{"compound": "VMg₄O₅", "space_group": "C2/m", "method": "HSE06, on the structure from r²SCAN+U, of the electrons alone, at long wavelengths", "real part of the refractive index": 1.836, "birefringence Δn": 0.066}
{"compound": "MnVO4", "space_group": "C2/m", "method": "HSE06, on the structure from r²SCAN+U, of the electrons alone, at long wavelengths", "real part of the refractive index": 2.243, "birefringence Δn": 0.334}
{"compound": "Sn₂TiO₄", "space_group": "P4₂/mbc", "method": "PBEsol, of the electrons alone, at long wavelengths", "real part of the refractive index": 2.706, "birefringence Δn": 0.046}
{"compound": "wolframite-type magnesium tungsten oxide", "space_group": "P2/c", "system": "on the r2SCAN+D4 structure", "method": "r2SCAN", "remark": "of the electrons alone, at long wavelengths", "real part of the refractive index": 2.03, "birefringence Δn": 0.212, "lab value": "refractive index = 2.2027 (at 633 nm, greatest principal value, prism coupler)"}